Simulation summary

When InAl₂As₂Sb (Cm) is calculated with r2SCAN, the cell volume per atom is 26.7 Å3/atom.
When Li2NpMo2O10 (P-1) is calculated with HSE06, the computed direct gap Eg^dir is 3.85 eV.
We ran LDA on PtNi₂Pb (I4̄m2) and found that its DOS within ~0.2 eV of EF is 0.726 states/eV per atom and its ⟨vF⟩ is 3.859 10⁵ m/s.
When an Al interstitial (Alᵢ) in K₃AlAs₂ (P1̄) (growth conditions most conducive to defect formation) is calculated with r2SCAN+rVV10 with HSE06 band edges, the defect formation energy with EF halfway between the VBM and CBM is 1.41 eV.
When ZrVFe (Amm2) is calculated with r2SCAN, the mean Bader atomic volume of zirconium is 15.3 Å³, the mean Bader atomic volume of vanadium is 14.9 Å³ and the mean Bader atomic volume of iron is 17.1 Å³.
We ran HSE06 on ZnSnBi2 (I-42d) and found that its computed band-gap energy is 0.00 eV.
When Nb₆FeRu (I4/mmm) is calculated with r2SCAN (remark: metallic, and in good metals electrons carry most of the heat), the B/G is 3.03, the longitudinal elastic wave velocity (vl) is 5.57 km s⁻¹, the S-wave velocity VS is 2.67 km s⁻¹, the Debye-averaged speed of sound is 3.00 km s⁻¹, the Debye temperature is 349 K and the minimum lattice thermal conductivity κ_min is 0.93 W m-1 K-1.
When SrIn₂Al₂ (I4/mmm) is calculated with r2SCAN, the In quadrupolar coupling constant CQ (absolute value) is 189 MHz, the maximum indium nuclear quadrupole resonance (NQR) frequency is 31.5 MHz, the principal component of the electric field gradient at the aluminum site is -1.38 ×10²¹ V/m², the asymmetry parameter η of the Al EFG tensor is 0.00, the Al quadrupolar coupling constant CQ (absolute value) is 4.88 MHz and the maximum aluminum nuclear quadrupole resonance (NQR) frequency is 1.46 MHz.
When TiCuGeSi (P4/nmm) is calculated with LDA (remark: doubtful: it includes the strain energy of another functional's geometry), the heat of formation is -0.44 eV per atom.
When Ca2Mg5Zn2Al (P4/mbm) is calculated with r2SCAN, the ε2 at 0.5 eV excluding the intraband (Drude) term is 152, the ε2 at 0.75 eV excluding the intraband (Drude) term is 77, the ε2 at 1 eV excluding the intraband (Drude) term is 45, the ε2 at 1.25 eV excluding the intraband (Drude) term is 27, the ε2 at 1.5 eV excluding the intraband (Drude) term is 19 and the ε2 at 2 eV excluding the intraband (Drude) term is 8.8.
When Mg₅Pt₆In (Immm) is calculated with r2SCAN, the cell volume per atom is 15.8 Å3/atom.
We ran r2SCAN with HSE06 band edges on interstitial O in Au3ScO6 (P-1) (remark: further charges may be stable) and found that its (0/-) acceptor level above the valence band is 2.08 eV and its (0/-) acceptor level below the conduction band is 0.46 eV.
When ScTiCu4GaAl (P4/mmm) is calculated with r2SCAN, the absorption cross section per particle volume (C_abs/V) for a small sphere immersed in water, 400 to 700 nm is 14 μm²/μm³ and the absorption cross section per particle volume (C_abs/V) for a small sphere immersed in water, 700 to 1350 nm is 6.5 μm²/μm³.
When spodiosite-type Ca₂CrO₄Cl is calculated with r2SCAN+U, the Curie temperature TC is 2.1 K, the magnetic transition temperature from mean-field theory (MFT) is 2.8 K, the Curie–Weiss θ is 2.8 K, the spin-wave bandwidth is 2.6 meV, the magnon stiffness is 7.1 meV Å² and the exchange stiffness A is 0.02 pJ/m.
We ran r2SCAN+rVV10 on AcCI (C2/m) and found that its N(EF) including spin-orbit coupling is 0.29 per eV per atom.
When CdVO₃ (Pnma) is calculated with r2SCAN+U, the ρ is 5.22 g/cm³ and the energy relative to competing phases is -13 meV/atom.
When CoRh₄Zn₂Sn (P4/mmm) is calculated with r2SCAN + spin-orbit coupling, the spin magnetization μ₀M is 0.35 T.
We ran r2SCAN+U and HSE06 on BaFe₂O₄ (Cmc2₁) and found that its 11 component of the elastic stiffness tensor in Voigt notation is 101 GPa, its 12 component of the elastic stiffness tensor in Voigt notation is 50.9 GPa, its 13 component of the elastic stiffness tensor in Voigt notation is 38.6 GPa, its 22 component of the elastic stiffness tensor in Voigt notation is 140 GPa, its 23 component of the elastic stiffness tensor in Voigt notation is 70.3 GPa and its 33 component of the elastic stiffness tensor in Voigt notation is 119 GPa.
We ran r2SCAN+U on Ba₄LaMn₃O₁₂ (R3̄m) and found that its ρλ product along the least favorable axis is 119 ×10⁻¹⁶ Ω m² and its transport spin polarization is 44 %.
We ran r2SCAN on Ag₅BiF₈ (I4̄) and found that its frequency of the most intense Raman mode is 68 cm⁻¹, its area fraction of the most intense Raman line in per cent is 20, its absolute Raman efficiency of the dominant peak is 55 ×10⁻⁹ per cm per sr, its total Raman scattering efficiency is 270 ×10⁻⁹ per cm per sr and its Tr(ε∞)/3 is 3.83.
When Ca₃PI₃ (I4₁32) is calculated with PBEsol ΔSCF, scaled to measurement, the estimated energy of the first Ce³⁺ 4f–5d absorption band is 2.73 eV.
When the (112̄0) face of Bi₄Te₃S₃ (R3m) is calculated with r2SCAN+D4, the γ_surf is 0.55 J/m^2.
We ran r2SCAN on anti-rutile Ti₂N (T = 300 K) (remark: metallic, and in good metals electrons carry most of the heat; the lattice part leaves out scattering by electrons, so may be too high) and found that its κe (Wiedemann–Franz, 300 K) is 32 W m-1 K-1, its phonon thermal conductivity (κph) is 52 W m-1 K-1, its κL (isotopically pure) is 62 W m-1 K-1, its phonon thermal conductivity for a grain size of 100 nm is 28 W m-1 K-1, its phonon thermal diffusivity Dph is 20 mm²/s, its isochoric heat capacity Cv is 2.60 MJ/(m³ K) and its heat-capacity-weighted anharmonic linewidth-to-frequency ratio in percent is 0.27.
When BaPdAgSn2 (P4/nmm) is calculated with r2SCAN, the unscreened plasma energy of the conduction electrons is 4.72 eV, the smallest principal Drude plasma energy ħω_p is 3.84 eV, the first (lowest) plasmon energy is 10.95 eV, the −ε′/ε″ (633 nm) is 0.75, the absorptance averaged over the solar spectrum in the opaque limit is 38 % and the visible light transmittance of a 10 nm film is 45 %.